Simulation summary

PBE gives La$_4$BiAuO$_4$ (lanthanum bismuth gold oxide) (Cmmm, no. 65) a crystal density of 7.50 g/cc and a cohesive energy of 6.16 eV atom⁻¹.
r²SCAN+D4 gives TaNbTe4 (P-3m1) a magnetic moment of 0.0 μB per atom.
PBEsol gives ordered Al$_{0.5}$In$_{0.5}$Sb (P$\bar{4}$m2, no. 115) a polycrystalline shear modulus in the Voigt-Reuss-Hill approximation of 24.64 GPa, a VRH Young's modulus of 63.20 GPa, a max. Γ phonon freq. (computed cell) of 308.5 cm-1, a ΔE$_{mix}$ vs. F$\bar{4}$3m AlSb and F$\bar{4}$3m InSb of 7.220 meV atom⁻¹, a ν$_{VRH}$ of 0.283 and a longitudinal wave velocity of the polycrystalline aggregate of 4.022 km s⁻¹.
PBEsol gives α-boron (-0.8% biaxial strain parallel to (10$\bar{1}$0)) a m$_h$* (harmonic average over directions) of 0.277 m_e, an E(ε) − E(0) of 1.702 meV atom⁻¹ and a half-trace of the in-plane stress tensor (compression negative) of -4.654 GPa. When unstrained B (β-rhombohedral, R-3m) is measured, the hole mass is 1.8 m_e.
PET-OMAD-S (machine-learned potential) gives ScGaAlN3 (P3m1) a bulk elastic modulus of 225 GPa.
r²SCAN predicts that the Rb-Na-Au compound RbNaAu (P4/nmm, no. 129) has a crystal density of 4.97 g/cc, a decomposition energy ΔE$_d$ (compound minus competing phases) of 26 meV atom⁻¹, a cohesive energy of 1.97 eV atom⁻¹ and a DOS(E$_F$) of 0.69 per eV per atom.
HSE06 gives Ba$_2$HfSe$_4$ (barium hafnium selenide) (Cmce, no. 64) a theoretical minimum direct energy gap of 1.35 eV.
SevenNet-0 (machine-learned potential) gives the La-Cu compound LaCu$_2$ (P6/mmm, no. 191) an average volume per atom of 21 A^3/atom. When it is measured, the volume is 20.81 Å³/atom (diffraction).
r²SCAN+rVV10 predicts that InGaS$_3$ (indium gallium sulfide) (R3m, no. 160) has a DOS effective mass of electrons m$_{de}$ of 0.21 m_e, a m*$_e$ along the lightest axis of 0.19 m_e, a maximum directional electron effective mass of 0.31 m_e, an energy separation to the next conduction band at the CBM of 2.14 eV, a valence-band DOS effective mass of 8.19 m_e and a minimum eigenvalue of the hole effective-mass tensor of 1.29 m_e.
NEVPT2 gives Al$_3$Na$_3$O$_{16}$P$_4$ (P$\bar{1}$, no. 2) a vertical excitation energy to the ⁴T2 state of Cr(III) of 1.57 eV and an energy of the ⁴T1(F) ligand-field band of trivalent chromium of 2.52 eV.
r²SCAN+rVV10 gives AgGaGeSe$_4$ (I$\bar{4}$, no. 82) a crystal density of 5.29 g/cc, a decomposition energy ΔE$_d$ (compound minus competing phases) of -6 meV atom⁻¹ and a cohesive energy of 3.44 eV atom⁻¹. When AgGaGeSe4 (tetragonal, I-42d) is measured, the density is 5.389 g/cm³ (calculated from X-ray cell).
r²SCAN predicts that Rb$_2$AgRuBr$_6$ (rubidium silver ruthenium bromide) (P$\bar{3}$m1, no. 164) has an E$_f$ of -1.1 eV atom⁻¹.
rev-vdW-DF2 gives an atomically thin sheet of boron nitride (Fmm2, no. 42) (3-layer stack) a cleavage energy of 0.4 J/m2.
r²SCAN+U predicts that Mn$_2$In$_2$O$_7$ (manganese indium oxide) (Fd$\bar{3}$m, no. 227) has a crystal density of 6.50 g/cc and a decomposition energy ΔE$_d$ (compound minus competing phases) of -26 meV atom⁻¹.
G0W0 with the Bethe-Salpeter equation (from r²SCAN) gives Lu2NbO5(OH) (P-1) (remark: estimated for the indirect exciton, with the direct one at 4.61 eV) a theoretical G0W0+BSE optical gap of 4.50 eV.
r²SCAN+U predicts that Tc<sub>3</sub>CrLaSr<sub>3</sub>O<sub>12</sub> (P1) has a largest site-resolved magnetic moment of 2.32 μB, a volume magnetization μ$_{0M}$ of 0.00 T and an energy of the lowest non-ferromagnetic order relative to the ferromagnetic state of -239.5 meV per magnetic atom.
G0W0 with the Wannier-Mott model (from r²SCAN) gives Ba$_2$ZrSnO$_6$ (barium zirconium tin oxide) (P4/mmm, no. 123) a lowest G₀W₀-BSE excitation energy at Q = 0 of 4.58 eV.
PET-OMAD-S (machine-learned potential) gives A15 GaMo$_3$ (remark: without LO-TO splitting) a highest phonon wavenumber at q = 0 (without LO–TO splitting) of 266 cm-1.
r²SCAN+rVV10 predicts that Y2TcO4 (Cmce) has a crystal density of 6.06 g/cc, a decomposition energy ΔE$_d$ (compound minus competing phases) of 189 meV atom⁻¹ and a cohesive energy of 6.83 eV atom⁻¹.
r²SCAN predicts that yttrium fluoride (P6$_3$/m, no. 176) has an average volume per atom of 13 A^3/atom. Experimentally, YF3 (Pnma) has a volume of 11.96 Å³/atom (diffraction).
r²SCAN gives the Li-Cu compound LiCu$_2$ (I4/mmm, no. 139) an average volume per atom of 12 A^3/atom.
PBEsol predicts that the Lu-Pd-Ag compound Lu$_2$PdAg (Fm$\bar{3}$m, no. 225) has an E$_f$ of -0.6 eV atom⁻¹.
r²SCAN gives La$_3$AlP (lanthanum aluminum phosphide) (Cmcm, no. 63) a crystal density of 4.87 g/cc, a decomposition energy ΔE$_d$ (compound minus competing phases) of 99 meV atom⁻¹, a cohesive energy of 4.59 eV atom⁻¹ and a DOS(E$_F$) of 0.77 per eV per atom.
HSE06 gives bismuth triborate (R3, no. 146) an electronic contribution to the dielectric constant of 2.91, a lowest optical phonon frequency at Γ of 98 cm-1 and an ω$_{max}$(Γ) with LO–TO splitting of 1516 cm-1. Experiment gives BiB3O6 (monoclinic, C2) an electronic permittivity of 2.9 (single crystal, along b, 300 K, polarized IR reflectivity).
PBE+D3(BJ) gives arsenic on the sulfur site (site 5 of 5) in S$_5$SeSn$_3$ (Cm, no. 8) (with 6.67% arsenic) a theoretical largest energy gap near the Fermi level of 0.515 eV and a theoretical HOMO-LUMO energy gap ΔE$_{HL}$ of 0.000 eV.
HSE06 predicts that vanadium dioxyfluoride (P1, no. 1) has a theoretical band-gap energy of 3.2 eV.
r²SCAN predicts that MgAl6Si3C6O4 (C2) has a magnetic moment of 0.0 μB per atom.
LDA gives CrB-type niobium monoboride (+3.38% shear, axes [010] and [001]) a density of electronic states g(E) within roughly 0.2 eV on either side of the Fermi level of 0.238 states/eV per atom and an average band velocity magnitude at E$_F$ of 5.869 10⁵ m/s.
HSE06 predicts that B1 calcium sulfide (+1.6% biaxial strain parallel to (111), zero out-of-plane strain) has a theoretical direct band gap of 4.306 eV. In experiments on unstrained CaS (NaCl type, Fm-3m), the smallest direct gap is 5.34 eV (single crystal, 2 K, direct gap at X point).
PBEsol gives CuFRaTe (P4/nmm, no. 129) a crystal density of 7.75 g/cc.
r²SCAN gives YNb$_3$O$_6$ (yttrium niobium oxide) (Immm, no. 71) a largest site-resolved magnetic moment of 0.36 μB, a volume magnetization μ$_{0M}$ of 0.00 T and an energy of the lowest non-ferromagnetic order relative to the ferromagnetic state of -2 meV per magnetic atom.
r²SCAN gives the V-Mo compound VMo$_3$ (R$\bar{3}$m, no. 166) (NM calculation) an average volume per atom of 15 A^3/atom.